Calculated properties

TaSe2, sheet, bilayer, 180° twist, Se on top of Se | DFT (LDA) | density of states within about 0.2 eV of the Fermi energy 0.818 states/eV per atom
TaNb2C3 (P63/mmc) | DFT-r2SCAN | calculated density 9.79 g/cm³ | cohesive energy E_c 7.87 eV/atom | DOS at the Fermi level 0.34 per eV per atom
ordered Hf0.25Ti0.75C (Pm-3m, cubic) | PET-OMAD-S (machine-learned potential) | VRH shear modulus G 145.5 GPa | polycrystalline Young's modulus (Hill) 357.6 GPa | highest Γ-point phonon frequency of the simulation cell 658.4 1/cm | ΔE_mix vs. Fm-3m TiC and Fm-3m HfC 54.97 meV atom⁻¹ | ν_VRH 0.229 | isotropic aggregate V_P 7.551 km/s
β-BaZn2P2(1 0 1) surface, d_slab = 3.8 Å | revPBE (remark: doubtful: it includes the strain energy of another functional's geometry) | surface energy σ 0.48 J/m²
CsO3Cl(1 0 0) surface (Pmn21, orthorhombic), d_slab = 16.4 Å | DFT-PBE | surface ionisation energy 6.29 eV
Rh2Pt6B (Fm-3m, cubic) | DFT-PBE | enthalpy of formation -0.01 eV/atom
Sr2AuN (Cmcm, orthorhombic) | DFT-PBE | atomic volume 24.0 Å3/atom [expt.: volume = 23.61 Å³/atom (diffraction)]
ordered Zr3Hg0.5Cd0.5 (P4/mmm, tetragonal) | r2SCAN+rVV10 | enthalpy of formation -0.12 eV/atom
Hf2ICl5 (Amm2) | DFT-r2SCAN | net magnetic moment μ 0.00 Bohr magnetons per atom
PdGaAl (Pnma, orthorhombic) | DFT-r2SCAN | width of the photon-energy range with indefinite permittivity 0.00 eV | C*_ab 28 | lightness L* 88 | color coordinate a* 3 | CIE 1976 colour parameter b* 28 | lowest of the three principal plasma energies 8.00 eV
T′-La2CuO4 (I4/mmm, tetragonal) | DFT-r2SCAN | net magnetic moment μ 0.00 Bohr magnetons per atom
IrAlSi (P21/m, monoclinic) | DFT-r2SCAN | calculated density 8.12 g/cm³ | cohesive energy E_c 5.73 eV/atom | DOS at the Fermi level 0.05 per eV per atom
LiMoAsO6 (R3, rhombohedral) | r2SCAN with independent particles and HSE06's gap, at 589 nm | birefringence Δn at 589 nm for a photon energy below the direct gap 0.003 | real part of the refractive index at 589 nm (provided the direct gap exceeds the photon energy) 2.57
La(AsF6)F2 (C2/c, monoclinic) | DFT-HSE06 | calculated E_g 7.51 eV
Cs2ZrTe3 (Cmcm, orthorhombic) | DFT-PBE | atomic volume 57.0 Å3/atom
PtBr2 (P21/c) | DFT-HSE06 | calculated minimum vertical gap between the valence and conduction bands 2.24 eV
ordered Sn0.5Ge0.5O2 (Cmmm, orthorhombic) | DFT-PBE | unit-cell parameter a 6.527 angstrom | lattice parameter b 6.645 angstrom | cell length c 3.087 angstrom | calculated density 6.334 g/cm³ | average nearest-neighbor distance 1.952 angstrom
RaNiSi (C2/m), (201) surface, no spin | DFT-r2SCAN | work function 3.27 eV
WZ InP(10-10) surface, d_slab = 10.9 Å | DFT-PBE | calculated smallest valence-to-conduction band gap at the same k-point 0.975 eV [expt.: InP (P63mc): band gap = 1.42 eV (nanostructure, 300 K, photoluminescence)]
K3NCl6 (C2/m, monoclinic), start: HSE06 | GW (G0W0@HSE06) | calculated E_g 5.92 eV
CrB3P5 (P3m1, trigonal), compare: mixture | DFT-PBEsol | PBEsol band gap 0.54 eV
Rb2Ba9O9 (I4/mmm, tetragonal) | DFT-r2SCAN | calculated density 4.94 g/cm³ | energy relative to the most stable decomposition products 61 meV atom⁻¹ | cohesive energy E_c 4.69 eV/atom | DOS at the Fermi level 0.08 per eV per atom
La4PTe3 (Pm-3m, cubic) | DFT-PBEsol | calculated density 6.451 g/cm³ | average nearest-neighbor distance 3.148 angstrom | unit-cell parameter a 6.296 angstrom | average distance from Te to its 6 nearest neighbors 3.148 angstrom | average distance from P to its 6 nearest neighbors 3.148 angstrom
Ba2FeTaO6 (P4/mmm, tetragonal) | r2SCAN+U | net magnetic moment μ 0.00 Bohr magnetons per atom